DFT results

HSE06 hybrid DFT run on MgNb2W2O12 [R3, #146] finished: calculated VBM–CBM gap = 3.88 eV
HSE06 hybrid DFT run on PbIF [P4/nmm, #129] finished: calculated VBM–CBM gap = 2.89 eV
DFT (PBE) run on PrMo2Si2C [P4/mmm] finished: mass per unit volume = 6.82 g cm⁻³, signed distance to the hull of all other phases (positive above) = -6 meV atom⁻¹, total DOS at the Fermi energy = 0.52 per eV per atom
HSE06 hybrid DFT run on BaBr2Cl [C2/m, #12] finished: calculated VBM–CBM gap = 3.19 eV
HSE06 hybrid DFT run on RhPS [P213] finished: calculated smallest direct gap = 2.46 eV
r2SCAN meta-GGA run on CsRh2Si2 [I4/mmm, #139] finished: magnetic moment = 0.00 μ_B/atom
VASP (PBEsol with hybrid band edges) run on zinc-doped InP with a dopant concentration of 10^18.3 cm⁻³, annealed at 475 °C after growth at 475 °C, an anion share of 0 and a hydrogen partial pressure of 10^−1 bar finished: log10 of the hole concentration in cm⁻³ = 16.82, acceptor level E_A = 0.0341 eV, log10 of the compensating charge concentration in cm⁻³ = 17.92, μ − μ_sat = -0.0619 eV
optB88-vdW run on NiAs-type PtSn [P6_3/mmc, #194] finished: lowest zone-centre optic mode frequency (negative when imaginary) = 65.89 cm⁻¹
HSE06 hybrid DFT run on KAlSbH [P3m1, #156] finished: calculated VBM–CBM gap = 2.40 eV
r2SCAN meta-GGA run on LaAu2 [P6/mmm, #191] finished: mass per unit volume = 12.14 g cm⁻³, cohesive energy E_c = 4.48 eV atom⁻¹, total DOS at the Fermi energy = 0.72 per eV per atom
r2SCAN+rVV10 run on La2PdSe4 [P21/c] finished: volume per atom = 25.2 Å^3/atom
DFT (PBE) run on BiSb [Pm-3m, #221] (remark: doubtful) finished: DOS within ~0.4 eV of E_F = 0.613 states/eV per atom
PET-OMAD-S (machine-learned potential) run on nickeline (NiAs) [P6_3/mmc, #194], at 2 GPa finished: elastic stiffness c44 = 57.11 GPa, VRH Poisson's ratio = 0.366, polycrystalline longitudinal elastic wave velocity v_l = 5.105 km/s, v_t (polycrystal) = 2.343 km/s, Debye temperature from elastic constants = 327.9 K
DFT (PBE) run on L12 HfIr3 finished: lowest zone-centre optic mode frequency (negative when imaginary) = 128.1 cm⁻¹
PBE, for the best-conducting or the mean polarisation run on Sn2TaS2 [R3m, #160], wavelength: 633, thickness: 10 finished: energy of the lowest-lying plasmon mode for the most conducting or the mean polarization = 18.15 eV
optB86b-vdW run on La2TeI2 [R-3m, #166] finished: magnetic moment = 0.00 μ_B/atom
r2SCAN+rVV10 run on LiBa3Rh [P6_3/mmc, #194] finished: ΔE_f = -0.12 eV atom⁻¹
GW (G0W0@r2SCAN) run on Na2Sr2Ti4VSi2O16(PO4) [C2, #5] finished: calculated VBM–CBM gap = 5.16 eV
r2SCAN meta-GGA run on MoF3 [Pnma, #62] finished: mass per unit volume = 4.51 g cm⁻³, signed distance to the hull of all other phases (positive above) = 14 meV atom⁻¹, cohesive energy E_c = 4.65 eV atom⁻¹; vs observed: MoF3 (VF3 type, rhombohedral, R-3c): density 4.5 g/cm³ (powder, X-ray)
r2SCAN+rVV10 run on RbKTe2 [P-62m, #189] finished: mass per unit volume = 3.55 g cm⁻³, cohesive energy E_c = 2.69 eV atom⁻¹
r2SCAN meta-GGA run on ThCoSi [P63/mmc] finished: magnetic moment = 0.21 μ_B/atom
DFT (PBEsol) run on LaAuGe [P6_3mc, #186], at 1.5 GPa (remark: doubtful) finished: DOS within ~0.2 eV of E_F = 0.162 states/eV per atom
r2SCAN, averaged at 300 K run on RbLiSnO2 [C2/m, #12] finished: mean hole effective mass m_h* = 2.65 m₀
DFT (PBEsol) run on trirutile MgTa2O6, at 16 GPa finished: lowest zone-centre optic mode frequency (negative when imaginary) = 30.07 cm⁻¹, direction-averaged optical dielectric constant = 5.175, isotropically averaged refractive index n(λ → ∞) = 2.275, birefringence (n_e − n_o) = 0.113; vs observed: MgTa2O6 (P42/mnm) at ambient pressure: refractive index 2.07 (in the basal plane, direct focusing in a polarizing microscope)